DFT results

At the DFT (r2SCAN) level, α-calcium zinc phosphate shows a bulk modulus of 68 GPa.
According to DFT (r2SCAN), Pt$_{3}$CoV$_{2}$ in Cmmm, no. 65 has a DOS at the Fermi level (SOC included) of 0.73 per eV per atom and a SOC-corrected cohesive energy of 5.36 eV per atom.
At the DFT (r2SCAN) level, TmY15O24 in C2 shows a shear modulus of 67 GPa and a Young's modulus of 174 GPa.
According to DFT-PBEsol, cubic aluminum arsenide (at p = 6 GPa) (remark: doubtful) has a mean coefficient of linear thermal expansion at T = 300 K of 1.092 ppm/K. As measured, AlAs (sphalerite, F-43m) at ambient pressure has a linear thermal expansion coefficient of 5.2 10⁻⁶/K (300 to 1100 K, mean, from lattice parameter data).
According to DFT (r2SCAN), CaAg2F5 in Pbcn has a DOS at the Fermi level of 0.13 per eV per atom.
At the r2SCAN with HSE06 band edges level, Au$_{3}$In/diamond (100) (remark: this method failed its lab check) shows an electron injection barrier of 4.41 eV and a hole injection barrier of 0.89 eV.
At the DFT (r2SCAN) level, CrGaTl$_{2}$O$_{6}$ in C2/m, no. 12 shows an ω$_{p}$ of 0.41 eV, a r.m.s. Fermi speed of 1.87 ×10⁵ m/s, an electrical resistivity times electron MFP of 759 ×10⁻¹⁶ Ω m², a lowest Drude plasma frequency of 0.40 eV, a ħω_p (max) of 0.43 eV and a ρλ product along the best axis of 674 ×10⁻¹⁶ Ω m².
At the hybrid DFT (HSE06) level, In$_{7}$NP$_{6}$ in Cm, no. 8 shows a theoretical occupied-unoccupied gap of 0.176 eV.
According to HSE06 with spin–orbit coupling, holes in strontium aluminate in P2$_{1}$, no. 4 (remark: The holes are so heavy that they may hop rather than move in bands, which the calculation assumes) has a Seebeck coefficient S at T = 300 K and doping concentration 1e+18 cm⁻³ of 682 uV/K, a Seebeck coefficient S at T = 300 K and doping concentration 1e+19 cm⁻³ of 484 uV/K, a Seebeck coefficient S at T = 300 K and doping concentration 1e+20 cm⁻³ of 288 uV/K and a Seebeck coefficient S at T = 300 K and doping concentration 1e+21 cm⁻³ of 110 uV/K.
At the hybrid DFT (HSE06) level, an O$_{F}$ center in BaPF$_{7}$ in P$\bar{1}$, no. 2 (Wyckoff position 2i (0.4, 0.69, 0.25)) shows a (0/+1) thermodynamic transition level above the valence band edge of 1.51 eV, a (0/+1) thermodynamic transition level below the conduction band edge of 7.17 eV, a (-1/0) thermodynamic transition level above the valence band edge of 2.97 eV and a (-1/0) thermodynamic transition level below the conduction band edge of 5.71 eV.
At the DFT (r2SCAN) level, Zr2Rh3Pt3 in Pmmm shows a C$_{11}$ of 366 GPa, a C$_{12}$ of 176 GPa, a C$_{13}$ of 175 GPa, a C$_{22}$ of 365 GPa, a C$_{23}$ of 176 GPa and a C$_{33}$ of 361 GPa.
At the r2SCAN+rVV10 level, a film of lithium (110) on vanadium monoboride (111) shows a reversible work per unit area to separate the interface into two free surfaces of 2.26 J m-2, a work of adhesion (capped at twice the metal surface energy) of 1.10 J m-2, a contact angle of 0 deg and an interface spacing of 1.83 Å.
According to HSE06 with spin–orbit coupling, holes in InCuSrS$_{3}$ in P2$_{1}$/m, no. 11 has a (S²σ/τ)_max at T = 300 K of 14 ×10¹⁰ W/(m K² s), a (S²σ/τ)_max at T = 600 K of 19 ×10¹⁰ W/(m K² s) and a (S²σ/τ)_max at T = 900 K of 22 ×10¹⁰ W/(m K² s).
At the vdW-DF3-opt2 level, Na$_{4}$K$_{2}$RbCsSe$_{4}$ in I4mm, no. 107 shows a conduction-band effective mass of 0.24 m_e.
At the DFT-PBEsol level, chalcopyrite AgGaS2 in I-42d (+0.75% uniaxial strain along [001]) (remark: doubtful) shows a static dielectric constant of 10. Experiment gives unstrained AgGaS2 (I-42d) a static permittivity of 8.41 (average over crystal directions).
At the DFT (r2SCAN) level, InTaRh$_{2}$ in I4/mmm, no. 139 shows a number of electrons in occupied 4d states per Rh atom of 8.3, a centre of gravity of the occupied Rh 4d states with respect to the Fermi energy of -3.31 eV, a number of electrons in occupied 5d states per Ta atom of 3.7, a centre of gravity of the occupied Ta 5d states with respect to the Fermi energy of -3.43 eV, a number of electrons in occupied 5s states per In atom of 1.1 and a centre of gravity of the occupied In 5s states with respect to the Fermi energy of -7.32 eV.
At the hybrid DFT (HSE06) level, an O$_{i}$ center in a-Hf$_{18.18}$Si$_{18.18}$N$_{18.18}$O$_{45.45}$ (at.%) (remark: this method failed its lab check in oxides; a learned potential made the glass) shows a standard deviation over sites of the +1/0 transition level above the valence band edge of 0.30 eV, a standard deviation over sites of the 0/-1 transition level above the valence band edge of 0.61 eV, a standard deviation over sites of the -1/-2 transition level above the valence band edge of 0.19 eV and a standard deviation over sites of the 0/-2 transition level above the valence band edge of 0.37 eV.
According to r2SCANh, Zn$_{3}$Si$_{2}$P$_{6}$H$_{4}$ in I$\bar{4}$2d, no. 122 has a cell volume per atom of 16 Å^3/atom.
According to r2SCAN with spin–orbit coupling, electrons in WO2F2 in Pmc21 has a (S²σ/τ)_max at T = 300 K of 9.7 ×10¹⁰ W/(m K² s), a (S²σ/τ)_max at T = 600 K of 19 ×10¹⁰ W/(m K² s) and a (S²σ/τ)_max at T = 900 K of 28 ×10¹⁰ W/(m K² s).
According to DFT (r2SCAN), PdRh$_{3}$V$_{2}$ in Cmmm, no. 65 has an absolute value of the nuclear quadrupole coupling constant of palladium of 49.4 MHz and a Pd NQR frequency ν$_{NQR}$ (highest line) of 13.4 MHz.
At the r2SCAN+rVV10 level, AlGaMgTe$_{3}$Se in P1, no. 1 shows a bulk modulus of 34 GPa.
At the r2SCAN with HSE06 band edges level, a v$_{Zr}$ center in orthorhombic calcium zirconium oxide shows an unpaired-electron count n$_{unp}$ at a net charge of +3 of 1, an unpaired-electron count n$_{unp}$ at a net charge of +2 of 0.00, an unpaired-electron count n$_{unp}$ at a net charge of +1 of 1, an unpaired-electron count n$_{unp}$ at a net charge of 0 of 0.00 and an unpaired-electron count n$_{unp}$ at a net charge of -3 of 1.
At the rVV10 level, Cu$_{2}$SbNS$_{8}$ in C2, no. 5 (remark: without LO-TO splitting) shows a highest Γ-point phonon frequency of 610 cm^-1.
At the HSE06 with spin–orbit coupling level, holes in Y3TaO7 in Cmcm shows a Seebeck coefficient S at T = 900 K and doping concentration 1e+18 cm⁻³ of 738 uV/K, a Seebeck coefficient S at T = 900 K and doping concentration 1e+19 cm⁻³ of 539 uV/K, a Seebeck coefficient S at T = 900 K and doping concentration 1e+20 cm⁻³ of 343 uV/K and a Seebeck coefficient S at T = 900 K and doping concentration 1e+21 cm⁻³ of 164 uV/K.